Within r2SCAN+U, BaSrFeO4 (space group Cmcm, orthorhombic) is found to have a μ_0M of 0.47 T and a Fermi-level spin polarization of 100 %. Within r2SCAN with spin–orbit coupling, electrons in the conduction band of NaBS2O8 (space group P2/c, monoclinic) is found to have a (S²σ/τ)_max at T = 300 K of 3.2 ×10¹⁰ W/(m K² s), a (S²σ/τ)_max at T = 600 K of 8.9 ×10¹⁰ W/(m K² s) and a (S²σ/τ)_max at T = 900 K of 16 ×10¹⁰ W/(m K² s). Within DFT-r2SCAN, SrCaLa2In4 (space group R-3m, rhombohedral) is found to have a 400–700 nm absorption cross section per volume of a sphere in water in the small-particle limit of 22 μm²/μm³ and a 700–1350 nm absorption cross section per volume of a sphere in water in the small-particle limit of 5.6 μm²/μm³. B3 beryllium selenide (-2% isotropic strain within the (111) plane) was studied in DD-PBE0, where its calculated minimum vertical band gap equals 5.453 eV. Experimentally, unstrained BeSe (zincblende, F-43m) has a smallest direct gap of 5.5 eV (direct gap at zone centre). Within PBEsol+SOC, anti-ThCr2Si2-type Er2BiO2 (space group I4/mmm, tetragonal) is found to have a net magnetization of 1.07 μB/atom. Within DFT-r2SCAN, Li2UMo2O10 (space group P-1, triclinic) is found to have a molybdenum electric field gradient (V_zz) of 2.86 ×10²¹ V/m², a Mo-site field-gradient asymmetry parameter of 0.97, an absolute value of the nuclear quadrupole coupling constant of molybdenum of 1.52 MHz and a frequency of the uppermost Mo NQR line of 0.405 MHz. Within DFT-r2SCAN, vacancy-ordered double perovskite rubidium hexachloroplatinate(IV) (space group Fm-3m, cubic) is found to have a V/N of 27.7 Å³/atom. As measured, Rb2PtCl6 (Fm-3m) has a volume of 26.82 Å³/atom (diffraction). Within DFT-PBEsol, KZnCoH6 (space group P312, trigonal) (at 5 gigapascals) is found to have a unit-cell parameter a of 4.319 Å, a unit-cell edge length c of 5.245 Å, a calculated density of 3.321 g/cm^3, an average nearest-neighbor distance of 1.642 Å, a minimum first-shell coordination distance d_min of K of 2.334 Å and a maximum first-shell bond length around potassium of 2.334 Å.